When the Ag-In-Bi compound AgIn8Bi2 (space group C2/m) is calculated with r2SCAN, the interband ε2 (0.5 eV) is 164, the interband ε2 (0.75 eV) is 115, the interband ε2 (1 eV) is 73, the interband ε2 (1.25 eV) is 52, the interband ε2 (1.5 eV) is 44 and the interband ε2 (2 eV) is 25.
When titanium telluride (Ti2Te) (space group C2/m) is calculated with r2SCAN, the net moment is 0.00 μB per atom.
When cesium thallium fluoride (CsTlF3) (space group Fm-3m) is calculated with r2SCAN, the bulk over shear modulus is 2.99, the longitudinal sound speed is 2.96 km/s, the transverse sound speed is 1.42 km/s, the mean sound speed is 1.60 km/s, the Debye temperature is 170 K and the minimum lattice thermal conductivity is 0.41 W/(m K).
We ran PET-OMat-S (machine-learned potential) on the Mg-Ag-Zn compound Mg4Ag5Zn (space group P4/mmm) and found that its lowest optical phonon at the zone centre (negative if imaginary) is 50.54 cm⁻¹.
We ran r2SCAN on BaIrSi (space group P213) and found that its density is 8.11 g/cm³, its energy above competing phases is 90 meV/atom, its cohesive energy is 5.36 eV/atom and its states at Fermi level is 0.70 per eV per atom.
When thallium nickel cobalt fluoride (Tl2NiCo3F12) (space group C2/m) is calculated with HSE06, the theoretical band gap is 1.64 eV.
We ran r²SCAN+rVV10 on La2MgCoTe (space group P4/mmm) and found that its mean Bader basin volume (La) is 24.8 Å³, its mean Bader basin volume (Mg) is 9.2 Å³, its mean Bader basin volume (Co) is 27.5 Å³ and its mean Bader basin volume (Te) is 44.9 Å³.
We ran r2SCAN on the Ba-Sr-Ca compound Ba2Sr4Ca (space group C2/m) and found that its volume is 58.1 Å³ per atom.
We ran r²SCAN+rVV10 on EuYb2SbBr3 (space group P4/mmm) and found that its electrons per atom (filled shells, Br 4p) is 5.3 and its band centre from the Fermi level (filled shells, Br 4p) is -5.50 eV.
We ran r2SCAN on LaY2Si6N11 (space group P4bm) and found that its electronic permittivity by r2SCAN is 4.91.
We ran r²SCAN+rVV10 on a Cu(100) contact to 1L-PtSe2 and found that its unrelaxed work of separation is 1.271 J/m², its spacing is 2.232 Å, its work function of the contact is 4.683 eV and its change of vacuum level on adding the sheet is 0.220 eV.
When calcium iridium silicide (CaIr2Si2) (space group I4/mmm) is calculated with r2SCAN, the resistivity rise at 300 K is 0.40 % per K, the resistivity at 77 K is 1.4 μΩ cm, the resistivity of 8nm wire along best of three axes at 300 K is 25 μΩ cm, the current weighted mean free path at 300 K is 16 nm, the Drude lifetime at 300 K is 21 fs and the electronic thermal conductivity by Wiedemann Franz at 300 K is 65 W/(m K).
We ran r2SCAN on stannite CuZn2InS4 (temperature: 300 K) and found that its lattice thermal conductivity is 14 W/(m K), its isotopically pure lattice thermal conductivity is 14 W/(m K), its lattice thermal conductivity in 100 nm grains is 5.0 W/(m K), its lattice thermal diffusivity is 7.3 mm²/s, its isochoric heat capacity is 1.85 MJ/(m³ K) and its heat capacity weighted anharmonic linewidth percent of frequency is 1.5.
When MnZr(BO3)2 (space group R-3) is calculated with r²SCAN+U, the mean Bader charge (Mn) is 1.61 e, the mean Bader charge (Zr) is 2.76 e, the mean Bader charge (B) is 2.42 e and the mean Bader charge (O) is -1.54 e.
When ruthenium selenide (RuSe) (space group P4/nmm) is calculated with r²SCAN+rVV10, the layer strain when freed is -0.3 %, the layer spacing in the crystal is 5.25 Å and the shortest contact between layers is 3.75 Å.
We ran r2SCAN on uranium copper phosphide (UCuP2) (space group I4/mmm) and found that its magnetisation is 0.39 T and its spin polarisation at Fermi level is 74 %. Measurements on it find a saturation moment per atom of 0.245 μB (single crystal, magnetisation).
We ran r²SCAN+U on KSr2LaFe2Os2O12 (space group P4/mmm) and found that its bulk modulus is 184 GPa.
We ran r²SCAN+rVV10 on chromium tin telluride (CrSnTe3) (space group R-3) and found that its net moment is 0.51 μB per atom.
When the Mg-Ti-Ni-Bi compound MgTiNi2Bi2 (space group I-42d) is calculated with r2SCAN, the largest longitudinal e is 0.32 C/m², the largest longitudinal d is 3.0 pC/N, the largest shear d is 5.3 pC/N, the size of hydrostatic d is 0.0 pC/N, the largest longitudinal g is 10.2 mV m/N and the largest thickness coupling k2 is 0.2 %.
When Sr2SnBi4 (space group I4/mmm) is calculated with r²SCAN+rVV10, the permittivity at 633 nm (ε1) is -17 and the permittivity at 633 nm (ε2) is 10.
When calcium zirconium nitride (CaZrN2) (space group R-3m) is calculated with r²SCAN, without spin-orbit coupling, over all directions, the mean electron mass is 0.32 electron masses.
When the Sr-Zn-Bi compound Sr2ZnBi2 (space group Cmc21) is calculated with r²SCAN+rVV10, the energy above hull is 20 meV/atom, the cohesive energy is 2.97 eV/atom, the density is 6.57 g/cm³ and the formation energy with spin-orbit coupling is -0.823 eV/atom.
When Ag2NaAsSe4 (space group I-4) (at the lattice parameters of Ag2CuAsSe4) is calculated with PBEsol, the lowest optical phonon at the zone centre (negative if imaginary) is -52.02 cm⁻¹.
When BiTeBr (space group P21/m) is calculated with vdW-DF3-opt1, the theoretical smallest direct gap is 1.442 eV. Experiment gives BiTeBr (P3m1) a smallest direct gap of 0.59 eV (absorption edge).
When potassium copper fluoride (KCu2F5) (space group C2/c) is calculated with r2SCAN, the energy above hull is 33 meV/atom, the cohesive energy is 3.78 eV/atom and the density is 3.88 g/cm³.
When TaRu2Zn (space group Fm-3m) is calculated with r2SCAN, the volume is 14.5 Å³ per atom.
When Cu2Mo3Se4 (space group P-1) is calculated with r2SCAN, the elastic constant (C45) is 4.8 GPa, the elastic constant (C46) is 2.4 GPa and the elastic constant (C56) is 5.2 GPa.
When β-zinc pyrovanadate is calculated with HSE06, the theoretical band gap is 3.58 eV.
When Hf4AuS8 (space group I-4m2) is calculated with r²SCAN+rVV10, the density of states within about 0.4 eV of the Fermi level is 0.302 states/eV per atom.
We ran r2SCAN on the Y-Ga-Al compound Y3Ga2Al7 (space group Cmmm) and found that its states at the Fermi level is 0.30 per eV per atom.
We ran r²SCAN+rVV10 on InSbSe (space group Cm) (temperature: 300 K) and found that its lattice thermal conductivity within one 100 nm grain (a) is 0.57 W/(m K), its lattice thermal conductivity within one 100 nm grain (b) is 4.3 W/(m K) and its lattice thermal conductivity within one 100 nm grain (c) is 1.2 W/(m K).
We ran r²SCAN+rVV10 on cesium lead actinium selenide (CsPbAcSe3) (space group P21/m) and found that its theoretical band gap is 1.47 eV.